DFT results

PET-OMAD-S (machine-learned potential) run on AuBr2ClNa4 in P2/m, no. 10 finished: volume = 25.2 Å³ per atom
DFT (r2SCAN) run on MnSnSr in P4/nmm, no. 129 finished: volume = 28.1 Å³ per atom; vs observed: volume 28.01 Å³/atom (diffraction)
DFT (r2SCAN) run on LaMnAs2 in I4/mmm finished: volume = 22.3 Å³ per atom
r2SCAN+rVV10 run on Se5Sn4Sr in Immm, no. 71 finished: volume = 27.7 Å³ per atom
r2SCAN+rVV10 run on ordered MoTe1.5Se0.5 in P3m1, no. 156 finished: volume = 24.3 Å³ per atom
r2SCAN+rVV10 run on C4H17N2O12P3Zn2 in Pc, no. 7 finished: volume = 9.0 Å³ per atom; vs observed: volume 9.29 Å³/atom (295 K, diffraction)
r2SCAN+rVV10 run on Nb2B in I4/mcm finished: volume = 13.7 Å³ per atom
r2SCAN+D3(BJ)-ATM run on La6IrO12 in R-3, +0.8% uniaxial strain along [0001] finished: volume = 16.0 Å³ per atom
AM05 run on ordered Nb0.25Ta0.75 in Immm, no. 71, at 8 GPa finished: volume = 17.0 Å³ per atom
DFT (r2SCAN) run on HoNbO3 in Ima2, no. 46 finished: volume = 12.5 Å³ per atom
DFT (r2SCAN) run on InN2Y in I-42d, no. 122 finished: volume = 16.9 Å³ per atom
r2SCAN+U run on Mn2NiO6W in R3, no. 146 finished: volume = 11.2 Å³ per atom